Computed values

r2SCAN gives Y3ZrRh4 (P4/mmm) (-2% biaxial strain in the (001) plane) (remark: doubtful: the k-mesh, or the interpolation on it, may be too coarse) a mean density of states in a window of roughly ±0.2 eV centred on E_F of 0.446 states/eV per atom. In the lab, unstrained Mn3Sn (P63/mmc) shows an ordered moment of 2.54 μB (single crystal, for Mn, single-crystal neutron diffraction at 300 K). OFR2 gives Mn3Sn (Fm-3m) (-4.5% uniaxial strain along [001]) (remark: not the ground state) a mean density of states in a window of roughly ±0.2 eV centred on E_F of 0.822 states/eV per atom, an average band velocity magnitude at E_F of 2.118 10⁵ m/s, a spin polarisation of the electronic states near the Fermi level of 33.37 % and a largest local magnetic moment (spin contribution) of 3.009 Bohr magnetons. GW (G0W0 from PBEsol) predicts that rock-salt zirconium(III) nitride (Fm-3m, cubic) (biaxially strained by -2.4% in the (111) plane) has a mean density of states in a window of roughly ±0.2 eV centred on E_F of 0.305 states/eV per atom and an average band velocity magnitude at E_F of 10.52 10⁵ m/s. r2SCAN predicts that Ti3VB4 (Cm, monoclinic) (uniaxially strained by +0.75% along [100]) has a mean density of states in a window of roughly ±0.2 eV centred on E_F of 0.449 states/eV per atom, a total energy per atom referenced to zero strain of 0.653 meV atom⁻¹ and an applied uniaxial stress (σ > 0 for tension) of 3.006 GPa. PBEsol predicts that SnSe (Pm-3m) has a mean density of states in a window of roughly ±0.2 eV centred on E_F of 0.508 states/eV per atom and an average band velocity magnitude at E_F of 7.620 10⁵ m/s. PBEsol predicts that WPt4Ag3 (I4/mmm, tetragonal) has a mean density of states in a window of roughly ±0.2 eV centred on E_F of 0.572 states/eV per atom. PBEsol gives PbTe2 (I4/mcm, tetragonal) (+2.25% shear, axes [110] and [001]) a mean density of states in a window of roughly ±0.2 eV centred on E_F of 0.170 states/eV per atom, a total energy per atom referenced to zero strain of 1.201 meV atom⁻¹ and a shearing stress (τ) of 0.528 GPa. HSE06 predicts that AgY2 (P4/mmm) has a mean density of states in a window of roughly ±0.2 eV centred on E_F of 0.866 states/eV per atom. OFR2 predicts that Ti4AlC2O (P-6m2, hexagonal) (cell parameters taken from Ti4GaC2O) has a mean density of states in a window of roughly ±0.2 eV centred on E_F of 0.374 states/eV per atom. HISS predicts that SnSb3Te6 (Cm, monoclinic) has a mean density of states in a window of roughly ±0.2 eV centred on E_F of 0.271 states/eV per atom. HSE06 predicts that ZrCu2Sb (P6_3/mmc, hexagonal) has a mean density of states in a window of roughly ±0.2 eV centred on E_F of 0.464 states/eV per atom. WC predicts that ordered Ba0.5Ca0.5PdAl2 (Amm2, orthorhombic) has a mean density of states in a window of roughly ±0.2 eV centred on E_F of 0.416 states/eV per atom. PBEsol predicts that Sr2Pt3CuSn4 (P-4m2, tetragonal) has a mean density of states in a window of roughly ±0.2 eV centred on E_F of 0.432 states/eV per atom. r2SCAN predicts that YCu2AlGa (I4mm, tetragonal) (at 5 gigapascals) has a mean density of states in a window of roughly ±0.2 eV centred on E_F of 0.465 states/eV per atom. r2SCAN+rVV10 predicts that Zn2GaAl2 (P2/m, monoclinic) has a mean density of states in a window of roughly ±0.2 eV centred on E_F of 0.309 states/eV per atom. HSE06 gives a 2D sheet of Sb2CrS6 (C2/m, monoclinic) (1 ML) a mean density of states in a window of roughly ±0.2 eV centred on E_F of 0.296 states/eV per atom, a spin polarisation of the electronic states near the Fermi level of -44.66 % and a largest local magnetic moment (spin contribution) of 2.882 Bohr magnetons. r2SCAN predicts that ordered TiSi0.5Ge0.5 (Pmmm, orthorhombic) has a mean density of states in a window of roughly ±0.2 eV centred on E_F of 0.524 states/eV per atom, an average band velocity magnitude at E_F of 3.844 10⁵ m/s, a directionally averaged bare plasma frequency of 4.644 eV and a directionally averaged resistivity–mean free path product of 12.36 10⁻¹⁶ Ω m². PBEsol predicts that Ni5Au (P4/mmm, tetragonal) has a mean density of states in a window of roughly ±0.2 eV centred on E_F of 1.590 states/eV per atom, a spin polarisation of the electronic states near the Fermi level of -75.17 %, a polycrystalline shear modulus in the Voigt-Reuss-Hill approximation of 78.98 GPa, an E_VRH of 210.9 GPa, an elastic constant C11 of 331.6 GPa and an elastic constant C12 of 141.5 GPa. r2SCAN predicts that Mg5Zr3 (I4/mmm, tetragonal) (ε_biax = -4.5% in the (001) plane, all other strains zero) has a mean density of states in a window of roughly ±0.2 eV centred on E_F of 0.823 states/eV per atom, a total energy per atom referenced to zero strain of 38.60 meV atom⁻¹ and a mean in-plane stress (negative in compression) of -6.955 GPa. HSE06 gives CaAg3Ge (P4mm, tetragonal) a mean density of states in a window of roughly ±0.2 eV centred on E_F of 0.388 states/eV per atom. PBEsol gives the (110) surface plane of RhCu4Al5 (P4/m, tetragonal) (film 13.9 angstroms in thickness) (remark: doubtful) a mean density of states in a window of roughly ±0.2 eV centred on E_F of 0.319 states/eV per atom. MVS gives Co3Ag2Cu2 (Cm, monoclinic) a mean density of states in a window of roughly ±0.2 eV centred on E_F of 0.856 states/eV per atom, a spin polarisation of the electronic states near the Fermi level of -69.29 % and a largest local magnetic moment (spin contribution) of 1.961 Bohr magnetons. HSE06 predicts that Hf4AsSnN2 (P-6m2) (on the lattice of Hf4AuSnN2) has a mean density of states in a window of roughly ±0.2 eV centred on E_F of 0.329 states/eV per atom. HSEsol predicts that D022 VPd3 (I4/mmm, tetragonal) has a mean density of states in a window of roughly ±0.2 eV centred on E_F of 0.324 states/eV per atom, a spin polarisation of the electronic states near the Fermi level of 15.80 % and a largest local magnetic moment (spin contribution) of 1.336 Bohr magnetons.